1. Y3ScTe6 (R-3): r2SCAN+rVV10 shifted to the HSE06 gap theoretical excess of the optical onset over the energy gap 0.05 eV, direct absorption edge (α = 10 μm⁻¹) 2.49 eV, 589 nm absorption coefficient due to k-conserving transitions 0.00 per μm, limiting efficiency of a 0.5-micrometre-thick solar cell based on the direct absorption spectrum 18.8 %
2. Cu3VTe2S2 (Cmm2): r2SCAN+rVV10 net spin moment 0.00 Bohr magnetons per atom
3. C18H8Ag3N3O3 (C2/c): hybrid DFT (HSE06) theoretical bandgap 2.89 eV
4. amorphous Zr58Ta42 alloy: DFT (r2SCAN) (remark: a learned potential made the glass) mass density 10.090 g/cc, average coordination number Z 12.48, bond length averaged over all bonds 3.117 Å, ΔEf 0.171 eV atom⁻¹
5. PtVTe4 (C2/m): r2SCAN+rVV10 ρλ along the worst axis 56.2 ×10⁻¹⁶ Ω m², spin polarization P of the electric current -17 %
6. Li3PtO4 (P2/c): hybrid DFT (HSE06) maximum magnitude of the atomic-sphere moment μ(Pt) 0.34 μB, maximum magnitude of the atomic-sphere moment μ(O) 0.20 μB
7. pyrochlore Y2Ge2O7, Mg-on-Y substitution (Mg_{Y}): DD-RSH-CAM (remark: further charges may be stable) acceptor level (0/-) above Ev 1.97 eV, acceptor level (0/-) below Ec 4.59 eV
8. La2Pd3Zn6 (P31m): MS0 density of states within about 0.4 eV of the Fermi energy 0.477 states/eV per atom
9. Re2Sb4O13 (P-1): r2SCAN+rVV10 effective mass of electrons in the layer plane 3.1 m0, electron effective mass mn* (density of states) 5.3 m0, NC (300 K) 3.1e+20 cm^-3, energy separation to the next conduction band 0.01 eV, mh* 2.5 m0, intralayer hole effective mass 4.0 m0
10. RuP2O7 (P-1): DFT (r2SCAN) dE_g/dP 20.3 meV/GPa, theoretical ∂Eg/∂(ln V) -1.13 eV, theoretical change in the smallest direct energy gap per unit volumetric strain -0.80 eV, volume scaling exponent of the magnetic moment 0.01, bulk modulus 55.8 GPa
11. CsTl3Cl4 (Cmmm): r2SCAN+rVV10 normalized first moment of the occupied Cl 3p projected density of states about the VBM -1.82 eV
12. tetragonal TlS (I4/mcm): r2SCAN+rVV10 ΔHf -0.33 eV atom⁻¹; vs lab value: formation enthalpy = -52.72 kJ/mol (298 K)
13. NaFe2BiO6 (R3): DFT (LDA) (remark: doubtful: it includes the strain energy of another functional's geometry) ΔHf -1.48 eV atom⁻¹
14. Ag3AsO4 (P-43n), +2% (001) biaxial strain: SCAN theoretical bandgap 0.00 eV; vs lab value: unstrained Ag3AsO4 (P-43n): band gap = 1.55 eV (powder, diffuse reflectance)
15. Ga2B3P5 (Imm2): hybrid DFT (HSE06) theoretical direct band gap 0.906 eV
16. AgB4O6F (C2): GW (G0W0@r2SCAN) theoretical direct gap Eg^dir 7.00 eV, QP weight at the VBM 0.81, renormalisation factor Z at the conduction-band minimum 0.87, theoretical band gap including spin-orbit coupling 6.86 eV, theoretical spin-orbit-corrected direct band-gap energy 6.89 eV
17. rutile SnO2, (101) surface, 5.3 Å slab: SCAN (remark: doubtful: it includes the strain energy of another functional's geometry) surface energy γ 1.71 J m-2
18. Y2WMoC3 (Cm): DFT (r2SCAN) Fermi-level DOS projected onto Y 4d orbitals (per eV per Y atom) 0.41, Fermi-level DOS projected onto W 5d orbitals (per eV per W atom) 0.53, Fermi-level DOS projected onto Mo 4d orbitals (per eV per Mo atom) 0.79, Fermi-level DOS projected onto C 2p orbitals (per eV per C atom) 0.12
19. CuNbO3F (P-1): DFT (r2SCAN) percentage lattice strain Δa/a at 1% volume dilatation 0.22, relative change in lattice constant b (%) for a volume expansion of 1% 0.64, percentage change in lattice constant c for a volume change of 1% 0.02
20. SrMgAsF (P4/nmm), (101) surface, Sr-terminated, with MgF beneath, from the bulk band edges: hybrid DFT (HSE06) E_vac − E_VBM 3.39 eV
21. Ca2MgWO6 (P21/c), holes: r2SCAN + SOC (remark: The holes are so heavy that they may hop rather than move in bands, which the calculation assumes) maximum power factor per unit relaxation time (PF/τ) at 300 K 8.5 ×10¹⁰ W/(m K² s), maximum power factor per unit relaxation time (PF/τ) at 600 K 11 ×10¹⁰ W/(m K² s), maximum power factor per unit relaxation time (PF/τ) at 900 K 13 ×10¹⁰ W/(m K² s)
22. EuS2 (P2_1/c): r2SCAN+SOC density of states within about 0.4 eV of the Fermi energy 1.225 states/eV per atom, largest local spin magnetic moment μ_spin 6.170 μB, largest absolute orbital contribution to an atom's magnetic moment 0.537 μB
23. Nd4N2Te3 (Pnma), at T = 600 K: r2SCAN+rVV10 wavenumber below which modes carry 50% of the heat in a polycrystal with 100 nm grains 39 cm-1, wavenumber below which modes carry 90% of the heat in a polycrystal with 100 nm grains 434 cm-1
24. BaDy2PdO5 (P4/mbm), Pd vacancy, in the growth that favours it most: r2SCAN with HSE06 band edges (remark: further charges may be stable) formation energy in the +2 charge state with the Fermi level at the valence band maximum 2.01 eV, formation energy in the 0 charge state with the Fermi level at the valence band maximum 3.02 eV, formation energy in the -1 charge state with the Fermi level at the valence band maximum 3.80 eV, formation energy in the -2 charge state with the Fermi level at the valence band maximum 4.61 eV